First-principles data

Formula; Space group; Case; Theory; Remark; Result; measured
tetragonal AgMo; P4/nmm, tetragonal; -; LDA; -; formation energy from the elements 0.41 eV atom⁻¹; -
rhombohedral SrYS₂; R-3m, rhombohedral; -; r2SCAN; -; total magnetic moment per atom 0.00 Bohr magnetons per atom; -
rhombohedral EuOCl; R-3m, rhombohedral; -; r2SCAN; -; "density 5.37 g/cc; crystal binding energy relative to isolated atoms 4.97 eV atom⁻¹"; EuOCl (P4/nmm): density = 6.42 g/cm³
CuAlO₂ with Be impurities at 10^15 cm⁻³, obtained under growth conditions of T = 850 °C, anion share 1 and Cu share 1; -; -; HSE06 defect energies in mass-action equilibrium; -; chemical-potential supersaturation 0.0779 eV; -
tetragonal CdIn₂Se₄; I-42m, tetragonal; -; r²SCAN+rVV10; -; "density 5.50 g/cc; crystal binding energy relative to isolated atoms 3.20 eV atom⁻¹"; CdIn2Se4 (P-42m): density = 5.54 g/cm³ (direct experimental density, not x-ray)
rhombohedral TlFeO₂; R-3m, rhombohedral; -; r2SCAN; -; formation energy from the elements -1.15 eV atom⁻¹; -
trigonal YGaN₂; P3m1, trigonal; under biaxial strain of -3% in the (0001) plane, other dimensions fixed; GLLB-SC; -; calculated minimum vertical band gap 2.892 eV; -
cubic ScP; Fm-3m, cubic; keeping the ScAs lattice; PBEsol; -; "Drude plasma energy ħω_p averaged over directions 2.815 eV; mean ρ0 × λ over crystal directions 42.71 10⁻¹⁶ Ω m²; Poisson's ratio (Voigt–Reuss–Hill average) 0.198; polycrystalline P-wave velocity 6.761 km s⁻¹; vt (polycrystal) 4.150 km s⁻¹; Debye temperature from elastic wave velocities 504.1 K"; -
MgGeN2; P3m1; -; LDA; doubtful: the gap is so narrow that the bands may be inverted; mh* (harmonic average over directions) 0.415 m_e; -
K4SeBr2; R-3m; -; r²SCAN+rVV10; -; atomic volume 40.7 Å^3/atom; -
tetragonal Li₂MgSnSe₄; I-42m, tetragonal; -; HSE06; -; calculated lowest direct bandgap 2.52 eV; Li2MgSnSe4 (orthorhombic diamond-like, Pmn21): band gap = 2.62 eV (powder, 300 K, UV-vis-NIR diffuse reflectance)
wurtzite ZnS; P6₃mc, hexagonal; pressure: 16 GPa; PET-MAD-S 1.6+D3(BJ) (machine-learned potential); -; atomic volume 16.6 Å^3/atom; ZnS (P63mc) at ambient pressure: volume = 19.81 Å³/atom (diffraction)